Q: What does DFT (PBEsol) give for Zn3STe2 in I-4m2, tetragonal?
A: The lowest optical phonon at the zone centre (negative if imaginary) is 51.66 cm⁻¹, the mean linear thermal expansion coefficient at 300 K is 8.150 10⁻⁶/K, the mean Grüneisen parameter at 300 K is 0.888, the heat capacity at constant pressure at 300 K is 142.92 J/(mol K) and the entropy at 298.15 K is 225.36 J/(mol K).

Task: estimate the PET-OMAD-S (machine-learned potential) result for ZnCd3S4 in P-43m, cubic.
Answer: mean linear thermal expansion coefficient at 300 K 4.773 10⁻⁶/K, mean Grüneisen parameter at 300 K 0.555, heat capacity at constant pressure at 300 K 184.56 J/(mol K) and entropy at 298.15 K 275.68 J/(mol K)

Q: What does PBEsol, harmonic give for YAu2Al2 in I4/mmm, tetragonal (element: Au)?
A: The ratio of the lowest phonon gap's upper edge to its lower (1 if there is no gap) by PBEsol is 1.43, the zero-point energy by PBEsol is 30.0 meV per atom, the vibrational entropy at 298 K by PBEsol is 186.0 J/(mol K), the mean frequency of Au's vibrations by PBEsol is 90 cm⁻¹, the mean force constant of Au by PBEsol is 128 N/m and the root-mean-square displacement of Au along one axis at 0 K by PBEsol is 0.035 Å.

Q: What does r²SCAN+U, harmonic give for ScTiO3 in Pnma?
A: The ratio of the lowest phonon gap's upper edge to its lower (1 if there is no gap) by r2SCAN+U is 1, the zero-point energy by r2SCAN+U is 66.7 meV per atom and the vibrational entropy at 298 K by r2SCAN+U is 90.5 J/(mol K).

Q: What does PET-OMAD-S (machine-learned potential) give for InAlN2 in R3m, rhombohedral?
A: The lowest optical phonon at the zone centre (negative if imaginary) is 133.5 cm⁻¹, the mean linear thermal expansion coefficient at 300 K is 3.970 10⁻⁶/K, the thermal expansion coefficient across the c axis at 300 K is 5.022 10⁻⁶/K, the thermal expansion coefficient along the c axis at 300 K is 1.866 10⁻⁶/K, the mean Grüneisen parameter at 300 K is 0.822 and the heat capacity at constant pressure at 300 K is 71.48 J/(mol K).

In experiments on AgCl (Fm-3m), the linear thermal expansion coefficient is 31 10⁻⁶/K (cerargyrite, 293 K), the Grüneisen parameter is 2.12 (expansion), the heat capacity is 50.79 J/(mol K) (298 K) and the standard entropy is 23 cal/(mol K) (298 K, heat capacity integration).
Q: What does DFT (PBEsol) give for rocksalt AgCl in Fm-3m, cubic?
A: The mean linear thermal expansion coefficient at 300 K is 26.59 10⁻⁶/K, the mean Grüneisen parameter at 300 K is 2.279, the heat capacity at constant pressure at 300 K is 51.34 J/(mol K) and the entropy at 298.15 K is 94.86 J/(mol K).

Measurements on PbS (Fm-3m) at ambient pressure find a standard entropy of 91 J/(mol K) (298 K). Measurements on PbS (NaCl type, Fm-3m) at ambient pressure find a Grüneisen parameter of 2. Measurements on PbS (cubic, Fm-3m) at ambient pressure find a linear thermal expansion coefficient of 20.4 10⁻⁶/K (single crystal, temperature range uncertain) and a heat capacity of 49.8 J/(mol K) (298 K).
Task: estimate the DFT-LDA result for rocksalt PbS (at 1 GPa).
Answer: mean linear thermal expansion coefficient at 300 K 14.52 10⁻⁶/K, mean Grüneisen parameter at 300 K 1.872, heat capacity at constant pressure at 300 K 49.24 J/(mol K) and entropy at 298.15 K 85.18 J/(mol K)

Task: estimate the PBEsol, quasi-harmonic to first order, at constant pressure, with the electrons' part, if any result for Th5BBi3 in P63/mcm, hexagonal.
Answer: heat capacity at constant pressure at 300 K by PBEsol 223.2 J/(mol K)

Q: What does a learned potential, harmonic, on a structure that the potential relaxed and DFT didn't give for CsRb2NaSe2 in Cmcm, orthorhombic (element: Cs)?
A: The ratio of the lowest phonon gap's upper edge to its lower (1 if there is no gap) by a learned potential is 1.27, the zero-point energy by a learned potential is 16.8 meV per atom, the vibrational entropy at 298 K by a learned potential is 297.0 J/(mol K), the mean frequency of Cs's vibrations by a learned potential is 50 cm⁻¹ and the root-mean-square displacement of Cs along one axis at 298 K by a learned potential is 0.187 Å.

Q: What does PBEsol, harmonic, at constant volume give for HfOsP in Pnma, orthorhombic?
A: The harmonic heat capacity at 298 K by PBEsol is 68.1 J/(mol K).

Task: estimate the DFT (PBEsol) result for Ta3NbC4 in P4/mmm, tetragonal.
Answer: lowest optical phonon at the zone centre (negative if imaginary) 116.0 cm⁻¹, mean linear thermal expansion coefficient at 300 K 5.198 10⁻⁶/K, thermal expansion coefficient across the c axis at 300 K 5.731 10⁻⁶/K, thermal expansion coefficient along the c axis at 300 K 4.132 10⁻⁶/K, mean Grüneisen parameter at 300 K 1.901 and heat capacity at constant pressure at 300 K 148.64 J/(mol K)

Q: What does a learned potential, harmonic, on a structure that the potential relaxed and DFT didn't give for SrCaTi2O6 in Pmc21, orthorhombic?
A: The ratio of the lowest phonon gap's upper edge to its lower (1 if there is no gap) by a learned potential is 1.21, the zero-point energy by a learned potential is 64.3 meV per atom and the vibrational entropy at 298 K by a learned potential is 195 J/(mol K).

Task: estimate the a learned potential, harmonic, at constant volume, on a structure that the potential relaxed and DFT didn't result for Sr2Ca in Pnma, orthorhombic (element: Sr).
Answer: harmonic heat capacity at 298 K by a learned potential 73.8 J/(mol K)

Task: estimate the DFT (PBEsol) result for Sc3AlN4 in Imm2, orthorhombic.
Answer: mean linear thermal expansion coefficient at 300 K 6.780 10⁻⁶/K, mean Grüneisen parameter at 300 K 1.455, heat capacity at constant pressure at 300 K 146.72 J/(mol K) and entropy at 298.15 K 120.32 J/(mol K)

As measured, CsCl (Pm-3m) has a linear thermal expansion coefficient of 49.5 10⁻⁶/K (B2, 303 to 348 K), a Grüneisen parameter of 1.97 (expansion), a heat capacity of 52.46 J/(mol K) (cubic) and a standard entropy of 101 J/(mol K) (298.15 K, evaluated compilation).
Task: estimate the DFT (PBEsol) result for B2 CsCl.
Answer: mean linear thermal expansion coefficient at 300 K 49.22 10⁻⁶/K, mean Grüneisen parameter at 300 K 2.284, heat capacity at constant pressure at 300 K 54.14 J/(mol K) and entropy at 298.15 K 101.84 J/(mol K)

Q: What does PBEsol, quasi-harmonic to first order, at constant pressure give for YSc in Fd-3m?
A: The heat capacity at constant pressure at 300 K by PBEsol is 51.2 J/(mol K).

Task: estimate the PET-OMAD-S (machine-learned potential) result for Sc3GaN4 in I4/mmm, tetragonal.
Answer: lowest optical phonon at the zone centre (negative if imaginary) 110.1 cm⁻¹, mean linear thermal expansion coefficient at 300 K 13.54 10⁻⁶/K, thermal expansion coefficient across the c axis at 300 K 14.69 10⁻⁶/K, thermal expansion coefficient along the c axis at 300 K 11.24 10⁻⁶/K, mean Grüneisen parameter at 300 K 2.747 and heat capacity at constant pressure at 300 K 159.12 J/(mol K)

Task: estimate the PET-OMAD-S (machine-learned potential) result for BaSrF4 in P4/mmm, tetragonal.
Answer: mean linear thermal expansion coefficient at 300 K 20.46 10⁻⁶/K, mean Grüneisen parameter at 300 K 1.813, heat capacity at constant pressure at 300 K 143.16 J/(mol K) and entropy at 298.15 K 183.18 J/(mol K)

Task: estimate the a learned potential, harmonic, at constant volume, on a structure that the potential relaxed and DFT didn't result for CsTe4 in P21/c, monoclinic.
Answer: harmonic heat capacity at 298 K by a learned potential 122.5 J/(mol K)

As measured, TiAl (δ) has a standard entropy of 52.3 J/(mol K) (298 K). As measured, TiAl (L1_0, P4/mmm) has a linear thermal expansion coefficient of 11 10⁻⁶/K.
Task: estimate the PET-OMAD-S (machine-learned potential) result for L10 TiAl.
Answer: lowest optical phonon at the zone centre (negative if imaginary) 267.6 cm⁻¹, mean linear thermal expansion coefficient at 300 K 10.40 10⁻⁶/K, mean Grüneisen parameter at 300 K 1.418, heat capacity at constant pressure at 300 K 45.18 J/(mol K) and entropy at 298.15 K 48.20 J/(mol K)

Q: What does PET-OMAD-S (machine-learned potential) give for ScAu2 in I4/mmm?
A: The lowest optical phonon at the zone centre (negative if imaginary) is 98.12 cm⁻¹, the mean linear thermal expansion coefficient at 300 K is 12.51 10⁻⁶/K, the thermal expansion coefficient across the c axis at 300 K is 12.35 10⁻⁶/K, the thermal expansion coefficient along the c axis at 300 K is 12.83 10⁻⁶/K, the mean Grüneisen parameter at 300 K is 2.144 and the heat capacity at constant pressure at 300 K is 73.68 J/(mol K).

Task: estimate the PET-OMAD-S (machine-learned potential) result for nickeline (NiAs) in P63/mmc.
Answer: lowest optical phonon at the zone centre (negative if imaginary) 130.8 cm⁻¹, mean linear thermal expansion coefficient at 300 K 13.02 10⁻⁶/K, thermal expansion coefficient across the c axis at 300 K 10.14 10⁻⁶/K, thermal expansion coefficient along the c axis at 300 K 18.79 10⁻⁶/K, mean Grüneisen parameter at 300 K 1.997 and heat capacity at constant pressure at 300 K 48.20 J/(mol K)

Q: What does PET-OMAD-S (machine-learned potential) give for MgCdGe2O6 in R3, rhombohedral?
A: The mean linear thermal expansion coefficient at 300 K is 7.988 10⁻⁶/K, the mean Grüneisen parameter at 300 K is 1.296, the heat capacity at constant pressure at 300 K is 188.9 J/(mol K) and the entropy at 298.15 K is 172.9 J/(mol K).

Task: estimate the PBEsol, harmonic result for beta-PdH.
Answer: ratio of the lowest phonon gap's upper edge to its lower (1 if there is no gap) by PBEsol 1, zero-point energy by PBEsol 44.5 meV per atom, vibrational entropy at 298 K by PBEsol 56.4 J/(mol K) and harmonic heat capacity at 298 K by PBEsol 43.6 J/(mol K)